Within r²SCAN, NiYCaSe3 (C2/m) is found to have a mean atomic volume of 23.0 Å^3/atom.
Within r2SCAN+rVV10, C2H8ClN5O (P-1) is found to have a mean atomic volume of 9.2 Å^3/atom. Experiment gives it a volume of 9.67 Å³/atom (120 K, diffraction).
Within r2SCAN+rVV10, CaFrBr3 (Pm-3m) is found to have a mean atomic volume of 36.5 Å^3/atom.
Ba2SrCa7Cd2 (I4mm) was studied in r2SCAN+SOC, where its mean atomic volume equals 42.2 Å^3/atom.
Within HSE06, Al3GaAsSb3 (P3m1) (uniaxial strain ε = +2.4% along [0001]) is found to have a mean atomic volume of 28.2 Å^3/atom.
Within r²SCAN, Rh2Ca3 (R-3) is found to have a mean atomic volume of 24.1 Å^3/atom.
Zn5Ca2Si (Amm2) was studied in r²SCAN, where its mean atomic volume equals 19.5 Å^3/atom.
NbP2 (C2/m) was studied in HSE03, where its mean atomic volume equals 15.8 Å^3/atom.
Within rev-vdW-DF2, Y8CN3 (R-3m) is found to have a mean atomic volume of 21.0 Å^3/atom.
AgPdC2 (R-3m) was studied in PBEsol, where its mean atomic volume equals 12.3 Å^3/atom.
In3AlSbAs3 (Pmm2) (at 2 GPa) was studied in PET-OMat-S (machine-learned potential), where its mean atomic volume equals 28.6 Å^3/atom.
AlIn7N8 (Cm) (at 8 GPa) was studied in r²SCAN, where its mean atomic volume equals 14.2 Å^3/atom.
Within r2SCAN+rVV10, Bi3Pt2Ca3 (Cmcm) is found to have a mean atomic volume of 25.8 Å^3/atom.
Within MEAM (force field), Ni2Mn (P21/m) (uniaxial strain ε = -1.5% along [100]) is found to have a mean atomic volume of 11.4 Å^3/atom.
AgPSnS4 (Imma) was studied in PBEsol, where its mean atomic volume equals 20.6 Å^3/atom.
MgZn3Se4 (P-43m) was studied in LDA, where its mean atomic volume equals 23.2 Å^3/atom.
Within WC, Cu2CoLa (R3m) is found to have a mean atomic volume of 17.1 Å^3/atom.
Within r²SCAN, In4Mg4Sr3 (Immm) is found to have a mean atomic volume of 29.3 Å^3/atom.
Within r2SCAN+U, LiBaPuBr6 (P-31c) is found to have a mean atomic volume of 35.6 Å^3/atom.
Within r²SCAN, SnInPt4La2 (P-3m1) is found to have a mean atomic volume of 22.1 Å^3/atom.
Within MS-PBEl, MgTe (Fm-3m) is found to have a mean atomic volume of 26.6 Å^3/atom. As measured, MgTe (P63mc) has a volume of 33.00 Å³/atom (diffraction).
Within r²SCAN, NaAgAl2S4 (I-4) (remark: doubtful: two programs disagree under PBEsol) is found to have a mean atomic volume of 21.9 Å^3/atom.
WNaSi2 (P21/m) was studied in r²SCAN, where its mean atomic volume equals 20.0 Å^3/atom.
Mo2C (Pbcn) was studied in rVV10, where its mean atomic volume equals 12.8 Å^3/atom.
Within r²SCAN, Zn11MnLa (C2/m) is found to have a mean atomic volume of 15.9 Å^3/atom.
Within r2SCAN+rVV10, ZnAgRh2Ba4 (P-6m2) is found to have a mean atomic volume of 37.3 Å^3/atom.
C8H17Cl4N3O4Sn (Ima2) was studied in r2SCAN+rVV10, where its mean atomic volume equals 10.9 Å^3/atom.
Ag2CdGeS4 (Pmn21) was studied in r²SCAN, where its mean atomic volume equals 23.0 Å^3/atom.
Within HSE06, CoLaP (I41md) (under biaxial strain of -0.8% in the (001) plane) is found to have a mean atomic volume of 18.4 Å^3/atom.
Within r²SCAN, Ni2Co7Zr3 (R-3m) is found to have a mean atomic volume of 13.3 Å^3/atom.
Within r2SCAN+D3(BJ), BSe (R-3m) (at 4 GPa) is found to have a mean atomic volume of 14.9 Å^3/atom.
Within r²SCAN, InAuS2 (P-4m2) is found to have a mean atomic volume of 24.1 Å^3/atom.